Ba2Mg4BiAs3 (Cm) by DFT-LDA (remark: doubtful) → mean electron mass 0.34 electron masses
Zn3Ge2 (P4/mbm) by MACE-MPA-0 (machine-learned potential) → lowest optical phonon at the zone centre (negative if imaginary) -45.78 cm⁻¹
SrPbTiSnSe6 (F-43m) by MACE-MPA-0 (machine-learned potential) → lowest optical phonon at the zone centre (negative if imaginary) -100.4 cm⁻¹
Pb6Sn (R-3m) by linear response in PBEsol → electron-phonon coupling λ 1.21
In2AsSb (P3m1), (11-20) surface plane, 8.9 Å slab by hybrid DFT (HSE06) → theoretical smallest direct gap 1.518 eV [experimental value: InAs0.50Sb0.50 (alloy, zinc blende, F-43m): band gap 0.11 eV (film, 5 K, magneto-infrared transmission)]
monoclinic zinc diarsenide by hybrid DFT (HSE06) → theoretical least direct gap 0.90 eV, density 5.04 g/cm³, energy above competing phases -90 meV/atom [experimental value: band gap 0.9 eV (298 K), density 4.94 g/cm³ (monoclinic)]
Cu2CdTiTe4 (I-42m) by PET-OMat-S (machine-learned potential) → energy of formation -0.3 eV per atom
half-Heusler ScPdSb by DFT (PBEsol) → lattice constant a 6.294 Å, density 7.276 g/cm³, mean distance to the nearest neighbour 2.725 Å